Computed values

CuTiF6 in P-1 | r²SCAN | vibrational contribution to the entropy at 50 K: 16.0 J/(mol K) | vibrational contribution to the entropy at 100 K: 54.4 J/(mol K) | vibrational contribution to the entropy at 200 K: 131.2 J/(mol K) | vibrational contribution to the entropy at 298 K: 192.0 J/(mol K) | vibrational contribution to the entropy at 600 K: 316.8 J/(mol K) | vibrational contribution to the entropy at 1000 K: 416.0 J/(mol K)
La₂O₁₂S₃ in R3̄c, rhombohedral | r²SCAN | vibrational contribution to the entropy at 50 K: 68 J/(mol K) | vibrational contribution to the entropy at 100 K: 156 J/(mol K) | vibrational contribution to the entropy at 200 K: 289 J/(mol K) | vibrational contribution to the entropy at 298 K: 391 J/(mol K) | vibrational contribution to the entropy at 600 K: 617 J/(mol K) | vibrational contribution to the entropy at 1000 K: 813 J/(mol K); vs observed: La2O12S3 (C2/c): standard entropy = 319 J/(mol K)
BiCaSe₄Y in P2/m, monoclinic | r2SCAN+rVV10 | vibrational contribution to the entropy at 50 K: 37.8 J/(mol K) | vibrational contribution to the entropy at 100 K: 108.5 J/(mol K) | vibrational contribution to the entropy at 200 K: 211.4 J/(mol K) | vibrational contribution to the entropy at 298 K: 277.9 J/(mol K) | vibrational contribution to the entropy at 600 K: 397.6 J/(mol K) | vibrational contribution to the entropy at 1000 K: 485.8 J/(mol K)
perovskite KZnF3 in Pm-3m | r²SCAN | vibrational contribution to the entropy at 50 K: 10.5 J/(mol K) | vibrational contribution to the entropy at 100 K: 43.0 J/(mol K) | vibrational contribution to the entropy at 200 K: 101.5 J/(mol K) | vibrational contribution to the entropy at 298 K: 144.5 J/(mol K) | vibrational contribution to the entropy at 600 K: 226.5 J/(mol K) | vibrational contribution to the entropy at 1000 K: 289.0 J/(mol K)
C₂O₆Ti in P2₁/c, monoclinic | r²SCAN | vibrational contribution to the entropy at 100 K: 39.6 J/(mol K) | vibrational contribution to the entropy at 200 K: 94.5 J/(mol K) | vibrational contribution to the entropy at 298 K: 141.3 J/(mol K) | vibrational contribution to the entropy at 600 K: 251.1 J/(mol K) | vibrational contribution to the entropy at 1000 K: 351.0 J/(mol K)
GaAl2CrS6 in C2/c | r²SCAN | vibrational contribution to the entropy at 50 K: 16 J/(mol K) | vibrational contribution to the entropy at 100 K: 64 J/(mol K) | vibrational contribution to the entropy at 200 K: 166 J/(mol K) | vibrational contribution to the entropy at 298 K: 247 J/(mol K) | vibrational contribution to the entropy at 600 K: 407 J/(mol K) | vibrational contribution to the entropy at 1000 K: 532 J/(mol K)
AuO in C2/c, monoclinic | r²SCAN | vibrational contribution to the entropy at 50 K: 8.0 J/(mol K) | vibrational contribution to the entropy at 100 K: 20.0 J/(mol K) | vibrational contribution to the entropy at 200 K: 39.0 J/(mol K) | vibrational contribution to the entropy at 298 K: 53.6 J/(mol K) | vibrational contribution to the entropy at 600 K: 84.4 J/(mol K) | vibrational contribution to the entropy at 1000 K: 108.8 J/(mol K)
AlBaBiO₄ in P2₁/m, monoclinic | r²SCAN | vibrational contribution to the entropy at 50 K: 26.6 J/(mol K) | vibrational contribution to the entropy at 100 K: 65.1 J/(mol K) | vibrational contribution to the entropy at 200 K: 128.8 J/(mol K) | vibrational contribution to the entropy at 298 K: 179.2 J/(mol K) | vibrational contribution to the entropy at 600 K: 284.9 J/(mol K) | vibrational contribution to the entropy at 1000 K: 369.6 J/(mol K)
Li3Sc3ZrSe8 in R-3m | r²SCAN | vibrational contribution to the entropy at 50 K: 48 J/(mol K) | vibrational contribution to the entropy at 100 K: 168 J/(mol K) | vibrational contribution to the entropy at 200 K: 370 J/(mol K) | vibrational contribution to the entropy at 298 K: 508 J/(mol K) | vibrational contribution to the entropy at 600 K: 762 J/(mol K) | vibrational contribution to the entropy at 1000 K: 951 J/(mol K)
BLa₃N₂O₃ in Pnma, orthorhombic | r²SCAN | vibrational contribution to the entropy at 50 K: 15.3 J/(mol K) | vibrational contribution to the entropy at 100 K: 56.7 J/(mol K) | vibrational contribution to the entropy at 200 K: 136.8 J/(mol K) | vibrational contribution to the entropy at 298 K: 200.7 J/(mol K) | vibrational contribution to the entropy at 600 K: 333.0 J/(mol K) | vibrational contribution to the entropy at 1000 K: 441.9 J/(mol K)
ordered Fe₃Ge₀.₅Si₀.₅ in P4/mmm, tetragonal | r²SCAN | vibrational contribution to the entropy at 50 K: 4.8 J/(mol K) | vibrational contribution to the entropy at 100 K: 25.2 J/(mol K) | vibrational contribution to the entropy at 200 K: 71.2 J/(mol K) | vibrational contribution to the entropy at 298 K: 105.6 J/(mol K) | vibrational contribution to the entropy at 600 K: 172.0 J/(mol K) | vibrational contribution to the entropy at 1000 K: 222.0 J/(mol K)
AgCs₂F₆Pb in Fm3̄m, cubic | r²SCAN | vibrational contribution to the entropy at 50 K: 71 J/(mol K) | vibrational contribution to the entropy at 100 K: 173 J/(mol K) | vibrational contribution to the entropy at 200 K: 316 J/(mol K) | vibrational contribution to the entropy at 298 K: 408 J/(mol K) | vibrational contribution to the entropy at 600 K: 578 J/(mol K) | vibrational contribution to the entropy at 1000 K: 705 J/(mol K)
MoN₂Zn in P6₃mc, hexagonal | r²SCAN | vibrational contribution to the entropy at 50 K: 3.6 J/(mol K) | vibrational contribution to the entropy at 100 K: 15.2 J/(mol K) | vibrational contribution to the entropy at 200 K: 42.4 J/(mol K) | vibrational contribution to the entropy at 298 K: 67.6 J/(mol K) | vibrational contribution to the entropy at 600 K: 125.2 J/(mol K) | vibrational contribution to the entropy at 1000 K: 173.2 J/(mol K)
B₂F₈Mg in C2/m, monoclinic | r2SCAN+rVV10 | vibrational contribution to the entropy at 50 K: 21 J/(mol K) | vibrational contribution to the entropy at 100 K: 65 J/(mol K) | vibrational contribution to the entropy at 200 K: 146 J/(mol K) | vibrational contribution to the entropy at 298 K: 212 J/(mol K) | vibrational contribution to the entropy at 600 K: 363 J/(mol K) | vibrational contribution to the entropy at 1000 K: 491 J/(mol K)
Co₂GeO₄ in R3̄m, rhombohedral | r2SCAN+U | vibrational contribution to the entropy at 50 K: 4.2 J/(mol K) | vibrational contribution to the entropy at 100 K: 24.5 J/(mol K) | vibrational contribution to the entropy at 200 K: 76.3 J/(mol K) | vibrational contribution to the entropy at 298 K: 123.9 J/(mol K) | vibrational contribution to the entropy at 600 K: 228.2 J/(mol K) | vibrational contribution to the entropy at 1000 K: 312.9 J/(mol K)
BaSc2Si3O10 in P21/m | r²SCAN | vibrational contribution to the entropy at 50 K: 16 J/(mol K) | vibrational contribution to the entropy at 100 K: 61 J/(mol K) | vibrational contribution to the entropy at 200 K: 166 J/(mol K) | vibrational contribution to the entropy at 298 K: 261 J/(mol K) | vibrational contribution to the entropy at 600 K: 482 J/(mol K) | vibrational contribution to the entropy at 1000 K: 669 J/(mol K)
ordered Hf₀.₅Zr₀.₅N in P6₃/mmc, hexagonal | r²SCAN | vibrational contribution to the entropy at 50 K: 1.8 J/(mol K) | vibrational contribution to the entropy at 100 K: 8.8 J/(mol K) | vibrational contribution to the entropy at 200 K: 24.4 J/(mol K) | vibrational contribution to the entropy at 298 K: 38.0 J/(mol K) | vibrational contribution to the entropy at 600 K: 68.2 J/(mol K) | vibrational contribution to the entropy at 1000 K: 92.4 J/(mol K)
Al₂O₆W in P4₂/mnm, tetragonal | r²SCAN | vibrational contribution to the entropy at 50 K: 3.6 J/(mol K) | vibrational contribution to the entropy at 100 K: 19.8 J/(mol K) | vibrational contribution to the entropy at 200 K: 70.2 J/(mol K) | vibrational contribution to the entropy at 298 K: 122.4 J/(mol K) | vibrational contribution to the entropy at 600 K: 247.5 J/(mol K) | vibrational contribution to the entropy at 1000 K: 354.6 J/(mol K)
sulvanite-type Cu₃TaTe₄ | r2SCAN+rVV10 | vibrational contribution to the entropy at 50 K: 48.8 J/(mol K) | vibrational contribution to the entropy at 100 K: 128.0 J/(mol K) | vibrational contribution to the entropy at 200 K: 244.0 J/(mol K) | vibrational contribution to the entropy at 298 K: 318.4 J/(mol K) | vibrational contribution to the entropy at 600 K: 455.2 J/(mol K) | vibrational contribution to the entropy at 1000 K: 556.8 J/(mol K)
Cu₄P₁₀Sn in R3m, rhombohedral | r²SCAN | vibrational contribution to the entropy at 50 K: 38 J/(mol K) | vibrational contribution to the entropy at 100 K: 117 J/(mol K) | vibrational contribution to the entropy at 200 K: 266 J/(mol K) | vibrational contribution to the entropy at 298 K: 384 J/(mol K) | vibrational contribution to the entropy at 600 K: 622 J/(mol K) | vibrational contribution to the entropy at 1000 K: 808 J/(mol K)
AlCu₂O₄Sc in P3̄m1, trigonal | r²SCAN | vibrational contribution to the entropy at 50 K: 13.6 J/(mol K) | vibrational contribution to the entropy at 100 K: 43.2 J/(mol K) | vibrational contribution to the entropy at 200 K: 103.2 J/(mol K) | vibrational contribution to the entropy at 298 K: 156.8 J/(mol K) | vibrational contribution to the entropy at 600 K: 276.0 J/(mol K) | vibrational contribution to the entropy at 1000 K: 372.8 J/(mol K)
C₄H₁₂N₂NiO₆S₂ in P2₁/c, monoclinic | r2SCAN+rVV10 | vibrational contribution to the entropy at 50 K: 24 J/(mol K) | vibrational contribution to the entropy at 100 K: 78 J/(mol K) | vibrational contribution to the entropy at 200 K: 186 J/(mol K) | vibrational contribution to the entropy at 298 K: 281 J/(mol K) | vibrational contribution to the entropy at 600 K: 524 J/(mol K) | vibrational contribution to the entropy at 1000 K: 770 J/(mol K)
Cs2IrOCl5 in Cmcm | r2SCAN+rVV10 | vibrational contribution to the entropy at 50 K: 68.4 J/(mol K) | vibrational contribution to the entropy at 100 K: 150.3 J/(mol K) | vibrational contribution to the entropy at 200 K: 270.0 J/(mol K) | vibrational contribution to the entropy at 298 K: 349.2 J/(mol K) | vibrational contribution to the entropy at 600 K: 498.6 J/(mol K) | vibrational contribution to the entropy at 1000 K: 612.0 J/(mol K)
ordered In₀.₇₅Al₁.₂₅O₃ in Ia3̄d, cubic | r²SCAN | vibrational contribution to the entropy at 50 K: 3.5 J/(mol K) | vibrational contribution to the entropy at 100 K: 16.0 J/(mol K) | vibrational contribution to the entropy at 200 K: 48.5 J/(mol K) | vibrational contribution to the entropy at 298 K: 79.0 J/(mol K) | vibrational contribution to the entropy at 600 K: 150.0 J/(mol K) | vibrational contribution to the entropy at 1000 K: 209.5 J/(mol K)
ordered Cd₀.₅Zn₀.₅Te₀.₅Se₀.₅ in I2₁2₁2₁, orthorhombic | r2SCAN+rVV10 | vibrational contribution to the entropy at 50 K: 15.2 J/(mol K) | vibrational contribution to the entropy at 100 K: 35.8 J/(mol K) | vibrational contribution to the entropy at 200 K: 65.0 J/(mol K) | vibrational contribution to the entropy at 298 K: 84.0 J/(mol K) | vibrational contribution to the entropy at 600 K: 118.0 J/(mol K) | vibrational contribution to the entropy at 1000 K: 143.4 J/(mol K)
In₂Se₃ in C2/m, monoclinic | r2SCAN+rVV10 | vibrational contribution to the entropy at 50 K: 34.0 J/(mol K) | vibrational contribution to the entropy at 100 K: 86.5 J/(mol K) | vibrational contribution to the entropy at 200 K: 160.5 J/(mol K) | vibrational contribution to the entropy at 298 K: 208.0 J/(mol K) | vibrational contribution to the entropy at 600 K: 293.5 J/(mol K) | vibrational contribution to the entropy at 1000 K: 357.0 J/(mol K); vs observed: In2Se3 (R3m): standard entropy = 203.1 J/(mol K) (298.15 K, integrated measured heat capacity)
C₃N₂Zr₆ in C2/m, monoclinic | r²SCAN | vibrational contribution to the entropy at 50 K: 7 J/(mol K) | vibrational contribution to the entropy at 100 K: 40 J/(mol K) | vibrational contribution to the entropy at 200 K: 126 J/(mol K) | vibrational contribution to the entropy at 298 K: 204 J/(mol K) | vibrational contribution to the entropy at 600 K: 371 J/(mol K) | vibrational contribution to the entropy at 1000 K: 505 J/(mol K)
Ag3MnF7 in Cm | r2SCAN+U | vibrational contribution to the entropy at 50 K: 51 J/(mol K) | vibrational contribution to the entropy at 100 K: 129 J/(mol K) | vibrational contribution to the entropy at 200 K: 260 J/(mol K) | vibrational contribution to the entropy at 298 K: 353 J/(mol K) | vibrational contribution to the entropy at 600 K: 534 J/(mol K) | vibrational contribution to the entropy at 1000 K: 671 J/(mol K)
IrLaO₆Pd in P3̄1c, trigonal | r²SCAN | vibrational contribution to the entropy at 50 K: 19.8 J/(mol K) | vibrational contribution to the entropy at 100 K: 56.7 J/(mol K) | vibrational contribution to the entropy at 200 K: 129.6 J/(mol K) | vibrational contribution to the entropy at 298 K: 192.6 J/(mol K) | vibrational contribution to the entropy at 600 K: 328.5 J/(mol K) | vibrational contribution to the entropy at 1000 K: 438.3 J/(mol K)
Rb2LuScS4 in P-3m1 | r2SCAN+rVV10 | vibrational contribution to the entropy at 50 K: 29.6 J/(mol K) | vibrational contribution to the entropy at 100 K: 91.2 J/(mol K) | vibrational contribution to the entropy at 200 K: 194.4 J/(mol K) | vibrational contribution to the entropy at 298 K: 266.4 J/(mol K) | vibrational contribution to the entropy at 600 K: 400.8 J/(mol K) | vibrational contribution to the entropy at 1000 K: 501.6 J/(mol K)
BiS₂Tl in R3̄m, rhombohedral | r2SCAN+rVV10 | vibrational contribution to the entropy at 50 K: 40.0 J/(mol K) | vibrational contribution to the entropy at 100 K: 84.0 J/(mol K) | vibrational contribution to the entropy at 200 K: 143.2 J/(mol K) | vibrational contribution to the entropy at 298 K: 180.8 J/(mol K) | vibrational contribution to the entropy at 600 K: 249.6 J/(mol K) | vibrational contribution to the entropy at 1000 K: 300.0 J/(mol K)
Ca₂SnTe₃ in Immm, orthorhombic | r2SCAN+rVV10 | vibrational contribution to the entropy at 50 K: 45.6 J/(mol K) | vibrational contribution to the entropy at 100 K: 115.2 J/(mol K) | vibrational contribution to the entropy at 200 K: 207.0 J/(mol K) | vibrational contribution to the entropy at 298 K: 264.6 J/(mol K) | vibrational contribution to the entropy at 600 K: 367.8 J/(mol K) | vibrational contribution to the entropy at 1000 K: 444.0 J/(mol K)